Calculated properties

wurtz-stannite Cu2CdSiSe4
functional: r²SCAN+rVV10
B0: 70 GPa

Cs2NpO4(O2) (Immm)
functional: DFT-HSE06
calculated Eg: 2.70 eV

Sc3MgZn (Cmcm)
functional: DFT-r2SCAN
mean Sc Bader volume: 16.7 Å³
mean Mg Bader volume: 19.1 Å³
mean Zn Bader volume: 35.8 Å³

CsNaAgF6 (C2)
functional: DFT-r2SCAN
convex hull distance ΔE_hull: 31 meV/atom
cohesive energy: 3.06 eV per atom
calculated density: 3.45 g/cm^3

As2S2.25Se0.75 (P21/c), random alloy
functional: r²SCAN+rVV10
ΔEf: -0.16 eV per atom

amorphous Co88B12
functional: DFT-r2SCAN
remark: a learned potential made the glass
phonon heat capacity Cv(500 K) in the harmonic approximation: 0.447 kJ/(kg K)
phonon heat capacity Cv(600 K) in the harmonic approximation: 0.454 kJ/(kg K)

monoclinic double perovskite Sr2InNbO6, Ti_{Nb} center
functional: r²SCAN with HSE06 band edges
remark: further charges may be stable
emission linewidth at room temperature for electron capture by the 0 charge state: 0.64 eV

Sc3C4 (P2/c), (100) surface
functional: DFT-r2SCAN
surface energy per unit area: 1.48 J m⁻²

KMg2ReN4 (Pmn21)
functional: DFT-r2SCAN
V/N: 14.7 A^3/atom

CeGa2(10-10) (P6/mmm), Ga-terminated, with Ce beneath
functional: DFT-r2SCAN
azimuthally averaged tensile surface stress: 1.6 N/m

RbInCrCl6 (C2)
functional: r²SCAN+U+rVV10
centroid of the occupied Cr 3d PDOS (E_VBM = 0): -1.93 eV
number of electrons in occupied 3p states per Cl atom: 5.5
centroid of the occupied Cl 3p PDOS (E_VBM = 0): -3.66 eV

CaRh2Sn (Fm-3m)
functional: DFT-r2SCAN
remark: without LO-TO splitting
ω_max(Γ): 257 cm-1

CeTeCl (P4/nmm)
functional: r²SCAN+rVV10
average partial charge on cerium by Bader partitioning: 1.84 e
average partial charge on tellurium by Bader partitioning: -1.08 e
average partial charge on chlorine by Bader partitioning: -0.76 e

tungsten disulphide (P-6m2)
functional: r²SCAN+rVV10
convex hull distance ΔE_hull: 8 meV/atom
cohesive energy: 5.76 eV per atom
calculated density: 7.35 g/cm^3
formation energy with SOC: -0.884 eV per atom
observed: WS2 (C7, P63/mmc): density = 7.5 g/cm³; WS2 (P63/mmc): cohesive energy = 5.71 eV per atom (heats of formation); WS2 (hexagonal, P63/mmc): formation enthalpy = -259.4 kJ/mol (298 K)

B2 nickel monosilicide (Pm-3m)
functional: DFT-r2SCAN
remark: without LO-TO splitting
ω_max(Γ): 241 cm-1
observed: NiSi (Pnma): highest zone-centre phonon = 398 cm⁻¹ (film, Raman scattering at room temperature)

Y5Cu4Ga (P4/mmm), -1.2% [001] uniaxial strain
functional: DFT-r2SCAN
average lateral strain: 0.328 %

MgFeV4O12 (P2/m), double counting: following, bands: pbesol, kelvin: 600
functional: PBEsol+DMFT at 600 K
DMFT magnetic-ion character of the band-edge states (lesser of the two edge values, 0 if there is no gap or a broad band defines it): 4 %

V2O5 (C2/m)
functional: DFT-HSE06
calculated lowest direct bandgap: 3.40 eV
calculated fundamental gap including spin–orbit effects: 3.28 eV
observed: V2O5 (Pmmn): smallest direct gap = 2.3 eV (powder, diffuse reflectance), band gap = 2.1 eV

NiTiTe2 (Cmce)
functional: r²SCAN+rVV10
G-modulus: 16 GPa
elastic modulus: 42 GPa

Nb3Mo2Ge3C (P63/mcm)
functional: DFT-r2SCAN
B0: 213 GPa

PdPtZnIn (F-43m)
functional: DFT-r2SCAN
ΔEf: -0.55 eV per atom

B2 TiCo(111) (Pm-3m), terminated by a half layer of Ti, with Co beneath
functional: DFT-r2SCAN
Δz of surface Ti (positive away from the slab center): -0.13 Å

Sr3Ga8Al3 (Immm)
functional: DFT-r2SCAN
D(EF): 0.34 per eV per atom

Rb2Zn3S4 (Ibam)
functional: DFT-r2SCAN
average on-site force constant of Rb: 26 N/m
average on-site force constant of Zn: 104 N/m
average on-site force constant of S: 111 N/m

rubidium tetracyanoborate (I41/a)
functional: DFT-r2SCAN
number of electrons in occupied 2p states per N atom: 3.5
centroid of the occupied N 2p PDOS (E_VBM = 0): -0.85 eV

YNiCu2Ga (Imm2)
functional: DFT-r2SCAN
EFG tensor eigenvalue Vzz for Ga: -3.19 ×10²¹ V/m²
(Vxx − Vyy)/Vzz at the Ga site: 0.78
Ga quadrupolar coupling constant CQ (absolute value): 13.2 MHz
highest-frequency Ga NQR line: 7.24 MHz

MgRuP (P-62m)
functional: DFT-r2SCAN
D(EF): 0.28 per eV per atom

Li3P (10-11) (P63/mmc)/ZnO (10-10) (P63mc) heterostructure
functional: r²SCAN+rVV10 with HSE06 band edges
valence-band edge of Li3P above that of ZnO: 2.08 eV
conduction-band edge of Li3P above that of ZnO: 0.842 eV

YMoSn (P4/nmm)
functional: DFT-PBEsol
lowest zone-center optical phonon frequency (negative if imaginary): 25.29 cm-1

MnNiP2 (Pmc21)
functional: DFT-r2SCAN
Mn 3d PDOS at EF (states/eV/Mn atom): 0.66
Ni 3d PDOS at EF (states/eV/Ni atom): 0.30
P 3p PDOS at EF (states/eV/P atom): 0.15

Cu2NiGeO4 (P2/m)
functional: r²SCAN+U
maximum phonon frequency: 774 cm-1
highest long-wavelength LO phonon frequency ωLO: 742 cm-1
average phonon frequency: 361 cm-1
Debye temperature from the mean phonon frequency: 692 K
widest phononic band gap: 17 cm-1
phonon zero-point energy EZP: 67.1 meV/atom

zinc hexafluorogermanate (R-3)
functional: DFT-r2SCAN
high-frequency dielectric constant: 2.23
ε0 − ε∞: 3.74
refraction index: 1.49
linear birefringence: 0.010
sub-bandgap reflectance: 0.039
high-frequency polarizability α∞: 6.55 Å³ per formula unit